Computed values

At the r²SCAN level, MgTa2Pt9 in P4/mmm shows a lightness in the CIE L*a*b* color space of 80, a color coordinate a* of 2, a color parameter b* of -4 and a C* of 5.
In the lab, CuGeO3 (dehydrated dioptase type, R-3) shows a band gap of 3.47 eV (powder, 300 K, UV-VIS reflectance). According to HSE, CuGeO₃ in P2₁/c has a calculated minimum direct band gap of 3.37 eV.
At the r²SCAN level, the V-Pt-Ga compound V₁₂Pt₃Ga in Pmmm shows a Ga 4p PDOS per atom integrated over occupied states of 2.8 and a mean energy of the filled gallium 4p states measured from the Fermi level of -3.07 eV.
According to r²SCAN, strontium iridium tin germanide (Sr₂Ir₄Sn₃Ge) in P4̄m2 has a ΔH_f of -0.5 eV per atom.